We ran PET-OMat-S (machine-learned potential) on Ir3PtAl4 in Pmmm and found that its V/N is 14.0 Å³ per atom.
We ran r2SCAN+rVV10 on Y3Se2S2 in C2/m and found that its V/N is 25.8 Å³ per atom.
We ran r²SCAN on Li5Ag4Sb3 in P3m1 and found that its V/N is 18.5 Å³ per atom.
We ran r²SCAN on TbFe6Ge6 in Immm and found that its V/N is 14.3 Å³ per atom. When TbFe6Ge6 (Cmcm) is measured, the volume is 14.19 Å³/atom (diffraction).
We ran GGA-PBEsol on Ti6Al3C2N in Cm and found that its V/N is 13.4 Å³ per atom.
When Ta2V3Rh in R-3m is calculated with BLYP, the V/N is 15.7 Å³ per atom.
We ran SevenNet-0 (machine-learned potential) on HfNiBi in F-43m (biaxially strained by +1.5% in the (110) plane) and found that its V/N is 20.5 Å³ per atom.
When C16H20O in P21 is calculated with r2SCAN+rVV10, the V/N is 8.5 Å³ per atom.
When KTeO2F in P21/c is calculated with r²SCAN, the V/N is 18.3 Å³ per atom.
When La5Rh3 in P-1 is calculated with r²SCAN, the V/N is 28.6 Å³ per atom.
When Ti4N3 in I4/mmm (at 2.5 GPa) is calculated with GGA-PBEsol, the V/N is 10.5 Å³ per atom.
When ZnAlB in P3m1 is calculated with r²SCAN, the V/N is 12.3 Å³ per atom.